At the r²SCAN level, Sr2Pd4Zn3Al (space group P-4m2) (remark: metallic, and in good metals electrons carry most of the heat) shows a bulk modulus divided by modulus of rigidity of 3.60, a speed of sound (longitudinal) of 4.03 km/s, a transverse speed of sound of 1.81 km/s, a Debye velocity of 2.05 km/s, a Debye temperature θD of 226 K and a glass limit of κ_lat of 0.59 W/(m·K).

At the r²SCAN level, CaPdAgGe2 (space group I-4m2, tetragonal) (remark: metallic, and in good metals electrons carry most of the heat) shows a bulk modulus divided by modulus of rigidity of 2.78, a speed of sound (longitudinal) of 4.35 km/s, a transverse speed of sound of 2.15 km/s, a Debye velocity of 2.41 km/s, a Debye temperature θD of 267 K and a glass limit of κ_lat of 0.66 W/(m·K).

According to r2SCAN+rVV10, MnRhSe2 (space group Pmm2, orthorhombic) (remark: metallic, and in good metals electrons carry most of the heat) has a bulk modulus divided by modulus of rigidity of 2.16, a speed of sound (longitudinal) of 2.95 km/s, a transverse speed of sound of 1.58 km/s, a Debye velocity of 1.77 km/s, a Debye temperature θD of 192 K and a glass limit of κ_lat of 0.45 W/(m·K).

At the r²SCAN level, V4GeC2P (space group P-6m2) (remark: metallic, and in good metals electrons carry most of the heat) shows a bulk modulus divided by modulus of rigidity of 1.75, a speed of sound (longitudinal) of 7.90 km/s, a transverse speed of sound of 4.50 km/s, a Debye velocity of 5.00 km/s, a Debye temperature θD of 662 K and a glass limit of κ_lat of 1.9 W/(m·K).

According to r²SCAN, ScPdSn4 (space group I4/mcm) (remark: metallic, and in good metals electrons carry most of the heat) has a bulk modulus divided by modulus of rigidity of 2.54, a speed of sound (longitudinal) of 3.89 km/s, a transverse speed of sound of 1.98 km/s, a Debye velocity of 2.22 km/s, a Debye temperature θD of 231 K and a glass limit of κ_lat of 0.54 W/(m·K).

According to r²SCAN, Nb2Cr2C3 (space group C2/m, monoclinic) (remark: metallic, and in good metals electrons carry most of the heat) has a bulk modulus divided by modulus of rigidity of 1.50, a speed of sound (longitudinal) of 7.88 km/s, a transverse speed of sound of 4.68 km/s, a Debye velocity of 5.18 km/s, a Debye temperature θD of 691 K and a glass limit of κ_lat of 1.9 W/(m·K).

At the r²SCAN level, MoNiRh (space group Imm2, orthorhombic) (remark: metallic, and in good metals electrons carry most of the heat) shows a bulk modulus divided by modulus of rigidity of 2.32, a speed of sound (longitudinal) of 6.31 km/s, a transverse speed of sound of 3.30 km/s, a Debye velocity of 3.69 km/s, a Debye temperature θD of 465 K and a glass limit of κ_lat of 1.3 W/(m·K).

At the r²SCAN level, ZrPdZn (space group P63/mmc, hexagonal) (remark: metallic, and in good metals electrons carry most of the heat) shows a bulk modulus divided by modulus of rigidity of 2.86, a speed of sound (longitudinal) of 4.76 km/s, a transverse speed of sound of 2.32 km/s, a Debye velocity of 2.61 km/s, a Debye temperature θD of 305 K and a glass limit of κ_lat of 0.80 W/(m·K).

At the r²SCAN level, NbO2 (space group C2/m, monoclinic) shows a bulk modulus divided by modulus of rigidity of 3.05, a speed of sound (longitudinal) of 7.14 km/s, a transverse speed of sound of 3.41 km/s, a Debye velocity of 3.84 km/s, a Debye temperature θD of 479 K and a glass limit of κ_lat of 1.4 W/(m·K). In experiments on NbO2 (I41/a), the Debye temperature is 591 K (single crystal, 295 K, from elastic constants, ultrasonic pulse transit times). In experiments on NbO2 (tetragonal, I41/a), the longitudinal speed of sound is 7.877 km/s (298 K, Hill average from single-crystal constants, ultrasonic pulse) and the transverse speed of sound is 4.041 km/s (296 K, Hill average from single-crystal constants, ultrasonic pulse).

According to r2SCAN+rVV10, Ba2Mg2As2O (space group P63/mmc, hexagonal) has a bulk modulus divided by modulus of rigidity of 1.62, a speed of sound (longitudinal) of 4.59 km/s, a transverse speed of sound of 2.68 km/s, a Debye velocity of 2.97 km/s, a Debye temperature θD of 303 K and a glass limit of κ_lat of 0.65 W/(m·K).

At the r2SCAN+rVV10 level, La6IrS5 (space group C2/m, monoclinic) (remark: metallic, and in good metals electrons carry most of the heat) shows a bulk modulus divided by modulus of rigidity of 2.21, a speed of sound (longitudinal) of 4.49 km/s, a transverse speed of sound of 2.39 km/s, a Debye velocity of 2.67 km/s, a Debye temperature θD of 269 K and a glass limit of κ_lat of 0.59 W/(m·K).

At the r²SCAN level, Sc2Rh2Ga (space group Immm, orthorhombic) (remark: metallic, and in good metals electrons carry most of the heat) shows a bulk modulus divided by modulus of rigidity of 3.55, a speed of sound (longitudinal) of 5.15 km/s, a transverse speed of sound of 2.33 km/s, a Debye velocity of 2.63 km/s, a Debye temperature θD of 302 K and a glass limit of κ_lat of 0.81 W/(m·K).

According to r2SCAN+rVV10, Tl2CS3 (space group C2/c, monoclinic) has a bulk modulus divided by modulus of rigidity of 2.45, a speed of sound (longitudinal) of 2.28 km/s, a transverse speed of sound of 1.17 km/s, a Debye velocity of 1.31 km/s, a Debye temperature θD of 136 K and a glass limit of κ_lat of 0.31 W/(m·K).

At the r²SCAN level, Ti5Pd4Pt (space group P4/mmm, tetragonal) (remark: metallic, and in good metals electrons carry most of the heat) shows a bulk modulus divided by modulus of rigidity of 2.50, a speed of sound (longitudinal) of 5.36 km/s, a transverse speed of sound of 2.74 km/s, a Debye velocity of 3.07 km/s, a Debye temperature θD of 367 K and a glass limit of κ_lat of 0.97 W/(m·K).

According to r²SCAN, Cu3Zn(P2O7)2 (space group P21/c) has a bulk modulus divided by modulus of rigidity of 1.35, a speed of sound (longitudinal) of 5.31 km/s, a transverse speed of sound of 3.24 km/s, a Debye velocity of 3.58 km/s, a Debye temperature θD of 477 K and a glass limit of κ_lat of 1.3 W/(m·K).

At the r²SCAN level, Cs3ReO5 (space group Cmcm) shows a bulk modulus divided by modulus of rigidity of 2.18, a speed of sound (longitudinal) of 3.02 km/s, a transverse speed of sound of 1.61 km/s, a Debye velocity of 1.80 km/s, a Debye temperature θD of 192 K and a glass limit of κ_lat of 0.45 W/(m·K).

At the r²SCAN level, Cr4AlC2P (space group P-6m2, hexagonal) (remark: metallic, and in good metals electrons carry most of the heat) shows a bulk modulus divided by modulus of rigidity of 1.30, a speed of sound (longitudinal) of 7.40 km/s, a transverse speed of sound of 4.56 km/s, a Debye velocity of 5.03 km/s, a Debye temperature θD of 670 K and a glass limit of κ_lat of 1.8 W/(m·K).

According to r²SCAN, Ta4Pt5Zn (space group P4/mmm, tetragonal) (remark: metallic, and in good metals electrons carry most of the heat) has a bulk modulus divided by modulus of rigidity of 2.09, a speed of sound (longitudinal) of 4.66 km/s, a transverse speed of sound of 2.52 km/s, a Debye velocity of 2.81 km/s, a Debye temperature θD of 334 K and a glass limit of κ_lat of 0.86 W/(m·K).

At the r²SCAN level, Mg3InGa2 (space group P4/mmm, tetragonal) (remark: metallic, and in good metals electrons carry most of the heat) shows a bulk modulus divided by modulus of rigidity of 2.38, a speed of sound (longitudinal) of 4.19 km/s, a transverse speed of sound of 2.18 km/s, a Debye velocity of 2.44 km/s, a Debye temperature θD of 267 K and a glass limit of κ_lat of 0.65 W/(m·K).

At the r²SCAN level, Ba4PtAu2 (space group C2/m, monoclinic) (remark: metallic, and in good metals electrons carry most of the heat) shows a bulk modulus divided by modulus of rigidity of 2.68, a speed of sound (longitudinal) of 2.31 km/s, a transverse speed of sound of 1.15 km/s, a Debye velocity of 1.29 km/s, a Debye temperature θD of 112 K and a glass limit of κ_lat of 0.22 W/(m·K).

At the r²SCAN level, Ba2CaSi4B2O14 (space group I-42m, tetragonal) shows a bulk modulus divided by modulus of rigidity of 1.98, a speed of sound (longitudinal) of 6.60 km/s, a transverse speed of sound of 3.62 km/s, a Debye velocity of 4.04 km/s, a Debye temperature θD of 506 K and a glass limit of κ_lat of 1.4 W/(m·K).

According to r²SCAN, Ca2Ir2ZnAl3 (space group Cm, monoclinic) (remark: metallic, and in good metals electrons carry most of the heat) has a bulk modulus divided by modulus of rigidity of 1.70, a speed of sound (longitudinal) of 4.06 km/s, a transverse speed of sound of 2.33 km/s, a Debye velocity of 2.59 km/s, a Debye temperature θD of 284 K and a glass limit of κ_lat of 0.66 W/(m·K).

According to r²SCAN, Y3Ag3Ge2Si (space group P-62m) (remark: metallic, and in good metals electrons carry most of the heat) has a bulk modulus divided by modulus of rigidity of 1.57, a speed of sound (longitudinal) of 4.97 km/s, a transverse speed of sound of 2.92 km/s, a Debye velocity of 3.23 km/s, a Debye temperature θD of 352 K and a glass limit of κ_lat of 0.81 W/(m·K).

At the r2SCAN+U level, Mg2FeIrO6 (space group R3, rhombohedral) shows a bulk modulus divided by modulus of rigidity of 2.12, a speed of sound (longitudinal) of 6.84 km/s, a transverse speed of sound of 3.68 km/s, a Debye velocity of 4.11 km/s, a Debye temperature θD of 562 K and a glass limit of κ_lat of 1.7 W/(m·K).